## amorphous Si$_{0.6}$Sr$_{0.4}$O$_{1.6}$ on top of 4H-SiC
r2SCAN with hybrid band edges results
remark: a learned potential made the glass
valence band discontinuity (barrier for holes): 2.482 eV

## Nb$_6$LiCl$_{19}$ (001) in Pmma, no. 51
r2SCAN+rVV10 results
specific surface energy: 0.11 J/m²

## antifluorite K$_2$Te (110), terminated by half a plane of K$_2$Te, with K$_2$Te beneath
r2SCAN+rVV10 results
filled surface-state position with respect to the VB maximum: 0.58 eV
half the trace of the surface stress tensor (tensile positive): 0.1 N/m

## Y2In5Sn in Pbam
WC results
DOS within ~0.4 eV of E$_F$: 0.434 states/eV per atom

## FeCs$_2$BrF$_6$ in I4/mmm, no. 139, -2.4% uniaxial strain along [110]
DFT-PBEsol results
volume: 19.5 Å^3/atom

## Ti$_3$Na$_2$Cl$_8$ in C2/m, no. 12
r2SCAN+U results
B/G: 2.50
v$_l$: 3.92 km/s
shear wave velocity: 2.00 km/s
v$_m$: 2.25 km/s
characteristic Debye temperature Θ: 230 K
κ$_{ph}$,min: 0.52 W m⁻¹ K⁻¹

## PdC$_4$N$_2$H$_6$Br$_2$ in P2$_1$/c, no. 14
r2SCAN+rVV10 results
conduction-band effective mass: 38.00 m_e

## Sb3TeSe3 in I-43m
r2SCAN+rVV10 results
DOS at E$_F$ with SOC: 0.31 per eV per atom

## Nowotny–Juza ZnLiN
r2SCANh results
calculated bandgap: 1.78 eV
experimental value: band gap 1.91 eV (at an unstated temperature)

## Ga$_4$Au$_5$Cu in C2/m, no. 12
DFT-r2SCAN results
DOS at E$_F$ with SOC: 0.32 per eV per atom

## LaTl$_2$P$_2$S$_7$ in C2/m, no. 12
r2SCAN+rVV10 results
mean atoms-in-molecules (AIM) charge on Tl: 0.70 e
mean atoms-in-molecules (AIM) charge on La: 1.96 e
mean atoms-in-molecules (AIM) charge on P: 1.53 e
mean atoms-in-molecules (AIM) charge on S: -0.92 e

## KNdPdO3 in C2/m, electrons
DFT-HSE06 results
S at carrier concentration 1e+18 cm⁻³ and T = 900 K: -710 μV K⁻¹
S at carrier concentration 1e+19 cm⁻³ and T = 900 K: -512 μV K⁻¹
S at carrier concentration 1e+20 cm⁻³ and T = 900 K: -314 μV K⁻¹
S at carrier concentration 1e+21 cm⁻³ and T = 900 K: -119 μV K⁻¹

## amorphous zirconia covered by crystalline Zr$_3$VN$_4$, interfacial oxygen 7 nm⁻²
r2SCAN with HSE06 band edges results
remark: a learned potential made the glass; doubtful
hole injection barrier: 3.652 eV

## ordered AuInSe$_{1.5}$S$_{0.5}$ in C2, no. 5
r2SCAN+rVV10 results
distance to the convex hull: 67 meV per atom
cohesive energy: 3.41 eV/atom
volumetric mass density: 7.16 g/cm^3
formation energy with SOC: -0.385 eV/atom

## CoBe$_2$CuO$_4$ in I$\bar{4}$, no. 82
Boltzmann equation in r2SCAN+U results
relative contribution of phonon coherences to the lattice thermal conductivity at 300 K (BTE, r2SCAN+U): 2.81 %
average frequency-normalised phonon broadening at 300 K from r2SCAN+U Boltzmann transport calculations: 1.84 %

## In2Se2S in I41md
r2SCAN+rVV10 results
heat of formation: -0.62 eV/atom